Calculated properties

| formula | space group | experimental value | method | result |
|---|---|---|---|---|
| BaAg3Se3 | P63/m | - | r²SCAN+rVV10 | hull distance 128 meV/atom; cohesive energy 3.49 eV atom⁻¹; D(EF) 0.60 per eV per atom; unrenormalized Sommerfeld coefficient γ0 9.94 mJ/(mol K²); volumetric mass density 5.74 g/cc |
| Mn14FeGa | Cmmm | - | DFT-r2SCAN | hull distance 31 meV/atom; cohesive energy 3.31 eV atom⁻¹; D(EF) 0.65 per eV per atom; unrenormalized Sommerfeld coefficient γ0 24.5 mJ/(mol K²); volumetric mass density 6.51 g/cc |
| iron digermanide (FeGe2) | Fm-3m | FeGe2 (tetragonal, I4/mcm): density 7.7 g/cm³ | DFT-r2SCAN | hull distance 244 meV/atom; cohesive energy 3.93 eV atom⁻¹; D(EF) 0.53 per eV per atom; unrenormalized Sommerfeld coefficient γ0 3.72 mJ/(mol K²); volumetric mass density 6.92 g/cc |
| MgCoAs | Pnma | - | DFT-r2SCAN | hull distance 131 meV/atom; cohesive energy 3.46 eV atom⁻¹; D(EF) 0.46 per eV per atom; unrenormalized Sommerfeld coefficient γ0 3.21 mJ/(mol K²); volumetric mass density 5.97 g/cc |
| CuIn3Ga3Ge2 | P-62m | - | DFT-r2SCAN | hull distance 139 meV/atom; cohesive energy 2.94 eV atom⁻¹; D(EF) 0.37 per eV per atom; unrenormalized Sommerfeld coefficient γ0 7.92 mJ/(mol K²); volumetric mass density 7.07 g/cc |
| NbMn2 | Fd-3m | - | DFT-r2SCAN | hull distance 55 meV/atom; cohesive energy 4.30 eV atom⁻¹; D(EF) 1.12 per eV per atom; unrenormalized Sommerfeld coefficient γ0 7.89 mJ/(mol K²); volumetric mass density 7.64 g/cc |
| AcSi7P10 | P1 | - | DFT-r2SCAN | hull distance 20 meV/atom; cohesive energy 4.25 eV atom⁻¹; D(EF) 0.22 per eV per atom; unrenormalized Sommerfeld coefficient γ0 9.2 mJ/(mol K²); volumetric mass density 3.39 g/cc; ΔHf (incl. SOC) -0.353 eV atom⁻¹ |
| Y3TaN4 | Cmmm | - | DFT-r2SCAN | hull distance 67 meV/atom; cohesive energy 6.68 eV atom⁻¹; D(EF) 0.21 per eV per atom; unrenormalized Sommerfeld coefficient γ0 4.00 mJ/(mol K²); volumetric mass density 7.90 g/cc; ΔHf (incl. SOC) -1.740 eV atom⁻¹ |
| FeNi2 | Immm | FeNi2 (awaruite, Pm-3m): density 8.1 g/cm³ (natural mineral, specific gravity, minor Co, S and SiO2) | DFT-r2SCAN | hull distance 37 meV/atom; cohesive energy 4.74 eV atom⁻¹; D(EF) 0.63 per eV per atom; unrenormalized Sommerfeld coefficient γ0 4.44 mJ/(mol K²); volumetric mass density 8.76 g/cc |
| palladium cobalt oxide delafossite (CoPdO2) | - | Sommerfeld coefficient 1.28 mJ/(mol K²) | r²SCAN+U | hull distance 0.0 meV/atom; D(EF) 0.12 per eV per atom; unrenormalized Sommerfeld coefficient γ0 1.12 mJ/(mol K²); volumetric mass density 7.99 g/cc |
| SrZnIn2 | Cmcm | - | DFT-r2SCAN | hull distance 46 meV/atom; cohesive energy 2.46 eV atom⁻¹; D(EF) 0.38 per eV per atom; unrenormalized Sommerfeld coefficient γ0 3.56 mJ/(mol K²); volumetric mass density 5.99 g/cc |
| Sr2PdAu3Al4 | P-4m2 | - | DFT-r2SCAN | hull distance 16 meV/atom; cohesive energy 3.96 eV atom⁻¹; D(EF) 0.45 per eV per atom; unrenormalized Sommerfeld coefficient γ0 10.7 mJ/(mol K²); volumetric mass density 7.78 g/cc; ΔHf (incl. SOC) -0.748 eV atom⁻¹ |
| BaPtAgSn2 | P4/nmm | - | DFT-r2SCAN | hull distance 0.0 meV/atom; cohesive energy 4.10 eV atom⁻¹; D(EF) 0.45 per eV per atom; unrenormalized Sommerfeld coefficient γ0 5.30 mJ/(mol K²); volumetric mass density 8.88 g/cc; ΔHf (incl. SOC) -0.662 eV atom⁻¹ |
| MgPd6Au8 | R-3 | - | DFT-r2SCAN | hull distance 92 meV/atom; cohesive energy 3.72 eV atom⁻¹; D(EF) 0.28 per eV per atom; unrenormalized Sommerfeld coefficient γ0 10.1 mJ/(mol K²); volumetric mass density 14.82 g/cc; ΔHf (incl. SOC) -0.141 eV atom⁻¹ |
| CaAg2Au8 | C2/m | - | DFT-r2SCAN | hull distance 38 meV/atom; cohesive energy 3.44 eV atom⁻¹; D(EF) 0.25 per eV per atom; unrenormalized Sommerfeld coefficient γ0 6.6 mJ/(mol K²); volumetric mass density 15.21 g/cc; ΔHf (incl. SOC) -0.232 eV atom⁻¹ |
| Ca3Ag3AsP2 | P-62m | - | DFT-r2SCAN | hull distance 0.0 meV/atom; cohesive energy 3.61 eV atom⁻¹; D(EF) 0.003 per eV per atom; unrenormalized Sommerfeld coefficient γ0 0.063 mJ/(mol K²); volumetric mass density 5.25 g/cc |
| FeNbTe2 | Pmna | - | r²SCAN+rVV10 | hull distance 63 meV/atom; cohesive energy 4.52 eV atom⁻¹; D(EF) 0.37 per eV per atom; unrenormalized Sommerfeld coefficient γ0 3.52 mJ/(mol K²); volumetric mass density 7.11 g/cc; ΔHf (incl. SOC) -0.340 eV atom⁻¹ |
| Y2Pd5Ga5 | Pmmm | - | DFT-r2SCAN | hull distance 27 meV/atom; cohesive energy 4.38 eV atom⁻¹; D(EF) 0.47 per eV per atom; unrenormalized Sommerfeld coefficient γ0 13.3 mJ/(mol K²); volumetric mass density 8.43 g/cc |
| Ti4BBi | P21/m | - | DFT-r2SCAN | hull distance 104 meV/atom; cohesive energy 4.86 eV atom⁻¹; D(EF) 0.70 per eV per atom; unrenormalized Sommerfeld coefficient γ0 9.90 mJ/(mol K²); volumetric mass density 6.93 g/cc; ΔHf (incl. SOC) -0.304 eV atom⁻¹ |
| YbIrSi | Pnma | - | DFT-r2SCAN | hull distance 0.0 meV/atom; cohesive energy 5.62 eV atom⁻¹; D(EF) 1.54 per eV per atom; unrenormalized Sommerfeld coefficient γ0 10.89 mJ/(mol K²); volumetric mass density 12.48 g/cc; ΔHf (incl. SOC) -1.041 eV atom⁻¹ |
| CaAu4Al8Si | P4mm | - | DFT-r2SCAN | hull distance 13 meV/atom; cohesive energy 4.03 eV atom⁻¹; D(EF) 0.27 per eV per atom; unrenormalized Sommerfeld coefficient γ0 9.0 mJ/(mol K²); volumetric mass density 6.86 g/cc; ΔHf (incl. SOC) -0.560 eV atom⁻¹ |
| Zr2Pt2Zn3 | C2/m | - | DFT-r2SCAN | hull distance 16 meV/atom; cohesive energy 4.66 eV atom⁻¹; D(EF) 0.46 per eV per atom; unrenormalized Sommerfeld coefficient γ0 7.63 mJ/(mol K²); volumetric mass density 10.79 g/cc; ΔHf (incl. SOC) -0.774 eV atom⁻¹ |
| Mn5Pt6Ga | Immm | - | DFT-r2SCAN | hull distance 19 meV/atom; cohesive energy 5.15 eV atom⁻¹; D(EF) 0.28 per eV per atom; unrenormalized Sommerfeld coefficient γ0 7.9 mJ/(mol K²); volumetric mass density 14.23 g/cc; ΔHf (incl. SOC) -0.707 eV atom⁻¹ |
| RuOF | P41212 | - | DFT-r2SCAN | hull distance 118 meV/atom; cohesive energy 4.68 eV atom⁻¹; D(EF) 0.02 per eV per atom; unrenormalized Sommerfeld coefficient γ0 0.18 mJ/(mol K²); volumetric mass density 6.64 g/cc |